Calculated properties

When BFeNi2 (Pnma) ((001) in-plane biaxial strain of +1.5%) is calculated with PBEsol, the density of states within about 0.4 eV of the Fermi energy is 0.791 states/eV per atom, the spin polarization near E_F is -48.74 %, the maximum site-projected spin moment is 2.314 μB, the E_strained − E_unstrained is 4.592 meV atom⁻¹ and the average in-plane stress (tensile positive) is 5.320 GPa.
When Ag8AlSn2 (P-1) is calculated with r2SCAN, the N(E_F) including spin-orbit coupling is 0.26 per eV per atom.
When Ba2CaPt4Sn3 (P-4m2) is calculated with r2SCAN, the DOS at E_F is 0.61 per eV per atom.
We ran r²SCAN+rVV10 on V(SH)S (P21/m) (remark: elastically unstable) and found that its elastic stiffness constant C44 is -0.8 GPa, its elastic stiffness constant C55 is 0.8 GPa, its elastic stiffness constant C66 is 44.0 GPa, its elastic stiffness constant C15 is -2.0 GPa, its elastic stiffness constant C25 is 1.6 GPa and its elastic stiffness constant C35 is 0.8 GPa.
We ran r2SCAN on RhRu3V4 (P4/mmm) and found that its volume scaling exponent of the magnetic moment is 2.87 and its bulk modulus under hydrostatic loading is 244 GPa.
We ran r²SCAN+U, scaled to measurement on monocalcium aluminate (P2_1/m) and found that its Mn²⁺ emission energy (r2SCAN+U) is 1.81 eV.
We ran r2SCAN on cesium iodate (Pmn2_1) (remark: signs depend on the cell's orientation) and found that its piezoelectric constant e15 is -0.48 C/m², its piezoelectric constant e24 is -0.14 C/m², its piezoelectric constant e31 is -0.38 C/m², its piezoelectric constant e32 is -0.03 C/m² and its piezoelectric constant e33 is -0.65 C/m².
We ran r2SCAN on IrPRu (F-43m) (remark: metallic, and in good metals electrons carry most of the heat) and found that its ratio of bulk modulus to shear modulus is 3.34, its speed of longitudinal sound waves is 5.57 km/s, its transverse sound velocity is 2.58 km/s, its average acoustic velocity is 2.90 km/s, its Debye temperature θ_D is 358 K and its amorphous limit of the lattice thermal conductivity is 1.0 W m-1 K-1.
We ran r2SCAN on Zr2Ni2Ga (P4/mbm) and found that its 4d-projected local density of states at the Fermi level per eV per zirconium atom is 0.72, its 3d-projected local density of states at the Fermi level per eV per nickel atom is 0.33, its 4s-projected local density of states at the Fermi level per eV per gallium atom is 0.020 and its 4p-projected local density of states at the Fermi level per eV per gallium atom is 0.35.
We ran r2SCAN on Au3Pt2Y (P6/mmm) and found that its rigidity modulus is 50 GPa and its elastic modulus is 135 GPa.
When CoPt8 (I4/mmm) is calculated with PBEsol, the ρ(300 K) is 9.9 micro-ohm cm.
When chalcopyrite MgSiN2 (I-42d) (-2.4% biaxial strain in the (001) plane) is calculated with PBEsol, the frequency of the lowest Γ-point optical mode (negative values denote imaginary frequencies) is 307.5 1/cm, the orientationally averaged electronic relative permittivity ε_r,∞ is 4.457, the polarization-averaged long-wavelength refractive index is 2.111 and the extraordinary minus ordinary refractive index is 0.067.
When Be on Ge's site in BeCdGe2P4 (I-4) (site 2b at 0 0 0.5) is calculated with r²SCAN with HSE06 band edges (remark: further charges may be stable), the unpaired electron number in the q = -1 state is 1 and the unpaired electron number in the q = -2 state is 0.00.
We ran r²SCAN+rVV10 with HSE06 band edges on I-43d Bi4Ge3O12(110) on R-3m NaLuS2(10-11) and found that its valence band offset ΔE_v (positive if lower in NaLuS2) is -1.75 eV and its conduction band offset ΔE_c (positive if lower in NaLuS2) is -0.418 eV.
When LaAlS3 (Pna21) is calculated with r2SCAN, the minimum Al–S interatomic distance is 2.18 Å and the minimum La–S interatomic distance is 2.82 Å.
When negative charge carriers (e⁻) in Ca2HfO6Sn (P2_1/c) is calculated with HSE06 with spin–orbit coupling, the maximum power factor per unit relaxation time (PF/τ) at room temperature is 9.1 ×10¹⁰ W/(m K² s), the maximum power factor per unit relaxation time (PF/τ) at 600 K is 30 ×10¹⁰ W/(m K² s) and the maximum power factor per unit relaxation time (PF/τ) at 900 K is 53 ×10¹⁰ W/(m K² s).
When MnZr3 (P4/mmm) is calculated with r2SCAN, the electric field gradient (EFG) V_zz at manganese nuclei is -1.13 ×10²¹ V/m², the η of the EFG at Mn is 0.00, the magnitude of C_Q(Mn) is 9.05 MHz and the highest NQR transition frequency for Mn is 2.72 MHz.
When At2GeLa2 (R-3m) is calculated with r²SCAN+rVV10, the energy above the ground-state hull is 0.0 meV atom⁻¹, the density is 6.59 g/cc and the DFT+SOC formation energy is -1.264 eV/atom.
We ran HSE06 with spin–orbit coupling on negative charge carriers (e⁻) in AsBi3Se3 (P2_1/m) and found that its S at carrier concentration 1e+18 cm⁻³ and T = 900 K is -53 uV/K, its S at carrier concentration 1e+19 cm⁻³ and T = 900 K is -78 uV/K, its S at carrier concentration 1e+20 cm⁻³ and T = 900 K is -158 uV/K and its S at carrier concentration 1e+21 cm⁻³ and T = 900 K is -80 uV/K.
When Cl7Dy2Rb (Pnma) is calculated with r²SCAN+rVV10, the elastic stiffness constant C44 is 11.1 GPa, the elastic stiffness constant C55 is 9.3 GPa and the elastic stiffness constant C66 is 1.8 GPa.
When LaAsP4 (P21/m) is calculated with HSE06 with spin–orbit coupling, the undoped electrical conductivity over relaxation time along the third principal axis at 600 K is 0.0074 ×10¹⁸ per Ω m s and the undoped electrical conductivity over relaxation time along the third principal axis at 900 K is 0.12 ×10¹⁸ per Ω m s.
We ran r²SCAN+SOC on Si substituting for C (site 4 of 4) in Ta7NbC8 (P2/m) (1 in 16) and found that its density of states within about 0.4 eV of the Fermi energy is 0.305 states/eV per atom.
When Cr3S5Tl (C2/m) is calculated with r2SCAN, the avg. Bader vol. (Tl) is 29.4 Å³, the avg. Bader vol. (Cr) is 9.6 Å³ and the avg. Bader vol. (S) is 22.9 Å³.
When CsF6NaSn (P312) is calculated with r2SCAN, the energy above the ground-state hull is 25 meV atom⁻¹, the energy of cohesion is 4.10 eV/atom, the density is 3.49 g/cc and the DFT+SOC formation energy is -2.952 eV/atom.
We ran r²SCAN+rVV10 with HSE06 band edges on orthorhombic RuP2(101) on an orthorhombic Sr3As4(110) substrate and found that its valence band offset ΔE_v (positive if lower in Sr3As4) is -0.23 eV and its conduction band offset ΔE_c (positive if lower in Sr3As4) is -0.31 eV.
We ran PBEsol on titanium orthosilicate (Pmmm) ((001) in-plane biaxial strain of -2%) and found that its theoretical smallest direct gap is 1.225 eV.
We ran r²SCAN shifted to the HSE06 gap with spin–orbit coupling on Cs2O5Pu (P4/mmm) and found that its long-wavelength index of refraction is 1.90, its optical permittivity ε_opt is 3.62, its index of refraction at 589 nm is 2.11, its long-wavelength birefringence is 0.056, its birefringence Δn at 589 nm is 0.327 and its direct optical absorption onset E_onset at 1 μm⁻¹ is 2.01 eV.
We ran PBEsol on gamma′-Ni3Al (Pm-3m) (+3.6% biaxial strain in the (110) plane, other dimensions held) and found that its density of states within about 0.2 eV of the Fermi energy is 0.938 states/eV per atom, its average v_F is 2.289 10⁵ m/s, its spin polarization near E_F is -45.01 %, its maximum site-projected spin moment is 0.271 μB, its E_strained − E_unstrained is 38.89 meV atom⁻¹ and its average in-plane stress (tensile positive) is 14.52 GPa. Measurements on unstrained Ni3Al (cubic Cu3Au type (L1_2), Pm-3m) find an ordered moment of 0.075 μB (for Ni, magnetisation).
We ran HSE06 on Cl on O's site in MgO (Fm-3m) (remark: further charges may be stable) and found that its (+/0) level relative to the valence band maximum is 6.49 eV and its (+/0) level's depth below the conduction band minimum is 0.05 eV.
When AgPd (P-6m2) is calculated with revTPSS (remark: doubtful: it includes the strain energy of another functional's geometry), the enthalpy of formation is -0.04 eV/atom.
We ran MACE-MPA-0 (machine-learned potential) on silver orthoarsenate (P-43n) and found that its volume is 15.3 Å3/atom. Measurements on Ag3AsO4 (P-43n) find a volume of 14.31 Å³/atom (diffraction).
We ran r²SCAN+rVV10 on S10V4Zr (P-3m1) and found that its volume is 18.6 Å3/atom.